- InMn2Ti3 (P4/mmm): r2SCAN meta-GGA incompressibility 153 GPa
- cubic ZrN: r2SCAN meta-GGA incompressibility 264 GPa [lab value: bulk modulus 249 GPa (cubic rocksalt)]
- AlZnNiTi (F-43m): r2SCAN meta-GGA incompressibility 150 GPa
- RhCeAs (Pnma): DFT (PBEsol) incompressibility 100 GPa [lab value: bulk modulus 70 GPa (250 K, synchrotron powder XRD in a diamond anvil cell to 2.5 GPa)]
- RuAlCa2O6 (C2/m): r2SCAN meta-GGA incompressibility 192 GPa
- RuLa (Pm-3m): DFT (PBEsol) incompressibility 106 GPa
- K5U2O4F9 (C2/c): r2SCAN meta-GGA incompressibility 37 GPa
- BaCoRhGe2 (I-4m2): r2SCAN meta-GGA incompressibility 66 GPa
- In7SnO12 (Pa-3): r2SCAN meta-GGA incompressibility 163 GPa
- Ti3Te2S4 (P-3m1): r2SCAN+rVV10 incompressibility 38 GPa
- ZrSrO3 (R-3): r2SCAN meta-GGA incompressibility 125 GPa [lab value: ZrSrO3 (Pnma): bulk modulus 157 GPa (powder, quoted from McKnight et al. and Knight and Bull)]
- CaLa2Te4 (I-42d): r2SCAN+rVV10 incompressibility 49 GPa
- Ni7Fe2 (P-31m): r2SCAN meta-GGA incompressibility 207 GPa
- Ti4ON3 (Pm-3m): r2SCAN meta-GGA incompressibility 284 GPa
- GdB6 (Pm-3m): r2SCAN meta-GGA incompressibility 178 GPa [lab value: bulk modulus 190 GPa (single crystal, 298 K, X-ray compression)]
- SnZnSbAs (R3m): r2SCAN+rVV10 incompressibility 52 GPa
- PdIr2V (Ama2): r2SCAN meta-GGA incompressibility 298 GPa
- BeSiO3 (R-3c): r2SCAN meta-GGA incompressibility 296 GPa
- YSrB12 (P4/mmm): r2SCAN meta-GGA incompressibility 167 GPa
- C12H7CuN6O2 (P2_1): r2SCAN+rVV10 incompressibility 16 GPa
- YbMg2Cu9 (P63/mmc): r2SCAN meta-GGA incompressibility 108 GPa
- AgCuSc2 (P4/mmm): MACE-MPA-0 (machine-learned potential) incompressibility 73 GPa
- Ag2CdSiTe2Se2 (Fmm2): r2SCAN+rVV10 incompressibility 51 GPa
- AgMo6Te6 (C2/m): r2SCAN+rVV10 incompressibility 38 GPa
- NiCo3 (P2_1/m): r2SCAN meta-GGA incompressibility 228 GPa
- Fe8LaSr7O24 (Pm-3m): r2SCAN+U incompressibility 169 GPa
- Hg2GeSiAs4 (I-4): r2SCAN+rVV10 incompressibility 67 GPa
- SnZnLa2S5 (Cmc2_1): r2SCAN meta-GGA incompressibility 66 GPa
- GaCo3 (I4/mmm): r2SCAN meta-GGA incompressibility 171 GPa
- Nb3B4 (Immm): PET-MAD-S 1.6 (machine-learned potential) incompressibility 228 GPa
- MoZrScO6 (P4_2nm): r2SCAN+U incompressibility 211 GPa
- PbHgZn2Te2Se2 (P1): MACE-MPA-0 (machine-learned potential) incompressibility 25 GPa